Simulation summary

| formula | symmetry | system | method | result | measured |
|---|---|---|---|---|---|
| D022 TaNi₃ | I4/mmm, no. 139 | - | PBEsol | absolute entropy at 298.15 K 119.28 J/(mol K) | - |
| CsLaMgTe₃ | Cmcm, no. 63 | element: Cs | a learned potential, harmonic, at constant volume, on a structure that the potential relaxed and DFT didn't | constant-volume heat capacity CV at 298 K (MLIP, harmonic approximation) 145.2 J/(mol K) | - |
| LaPtSi | I4₁md, no. 109 | - | PET-MAD, harmonic, at constant volume, on a structure that the potential relaxed and DFT didn't | constant-volume heat capacity CV at 298 K (MLIP, harmonic approximation) 71.4 J/(mol K) | - |
| fluorite-type strontium chloride (SrCl2) | Fm-3m, no. 225 | - | PBEsol | lowest ω_opt(Γ) (< 0 if imaginary) 141.1 cm⁻¹; coefficient of linear expansion at 300 K averaged over the three principal axes 23.00 ×10⁻⁶ K⁻¹; average Grüneisen parameter at 300 K 1.823; constant-pressure heat capacity at 300 K 74.73 J/(mol K); absolute entropy at 298.15 K 114.21 J/(mol K) | linear thermal expansion coefficient 24.2 10⁻⁶/K (300 K, smoothed values, cast specimen, fused quartz push-rod dilatometry), heat capacity 79.19 J/(mol K) (298 K), standard entropy 117 J/(mol K) (298 K) |
| Li₂FeIO₆ | R-3, no. 148 | - | PBEsol, harmonic | upper bound over lower bound of the lowest phononic bandgap from DFT-PBEsol (taken as 1 without a gap) 1.08; ZPE (PBEsol) 66.2 meV per atom; harmonic lattice entropy at 298 K from PBEsol phonons 180 J/(mol K); isochoric heat capacity at T = 298 K from harmonic lattice dynamics (DFT-PBEsol) 192 J/(mol K) | - |
| zircon-type lutetium orthophosphate (LuPO4) | - | - | PBEsol | absolute entropy at 298.15 K 99.42 J/(mol K) | standard entropy 99.72 J/(mol K) (298.15 K, adiabatic calorimetry) |
| alpha-Zr | P63/mmc | - | PET-OMAD-S (machine-learned potential) | lowest ω_opt(Γ) (< 0 if imaginary) 66.16 cm⁻¹; coefficient of linear expansion at 300 K averaged over the three principal axes 6.714 ×10⁻⁶ K⁻¹; average Grüneisen parameter at 300 K 0.983; constant-pressure heat capacity at 300 K 24.28 J/(mol K); absolute entropy at 298.15 K 39.36 J/(mol K) | linear thermal expansion coefficient 5.7 10⁻⁶/K (273 to 373 K), Grüneisen parameter 0.771, heat capacity 25.36 J/(mol K) (α, hcp, 293 K), standard entropy 38.9 J/(mol K) (hcp, 298 K) |
| Hf₃ZrC₄ | Pm-3m, no. 221 | - | PET-OMAD-S (machine-learned potential) | coefficient of linear expansion at 300 K averaged over the three principal axes 6.201 ×10⁻⁶ K⁻¹; average Grüneisen parameter at 300 K 1.615; constant-pressure heat capacity at 300 K 154.48 J/(mol K); absolute entropy at 298.15 K 159.36 J/(mol K) | - |
| SrOsRhP2 | P3221 | - | PBEsol, quasi-harmonic to first order, at constant pressure, with the electrons' part, if any | constant-pressure heat capacity at 300 K calculated with PBEsol 113.5 J/(mol K) | - |
| Na₂Sr₂PbO₅ | P-1, no. 2 | - | PBEsol, quasi-harmonic to first order, at constant pressure, with the electrons' part, if any | constant-pressure heat capacity at 300 K calculated with PBEsol 224 J/(mol K) | - |
| Li₄Ni₄FeO₉ | C2/m, no. 12 | - | r²SCAN+U, harmonic | r2SCAN+U top-to-bottom frequency ratio of the first phonon gap (1 if gapless) 1; r2SCAN+U ZPE 66.5 meV per atom; phonon entropy at 298 K calculated with r²SCAN+U 297 J/(mol K) | - |
| PaScOs2 | Fm-3m | - | PBEsol, quasi-harmonic to first order, at constant pressure | constant-pressure heat capacity at 300 K calculated with PBEsol 100.0 J/(mol K) | - |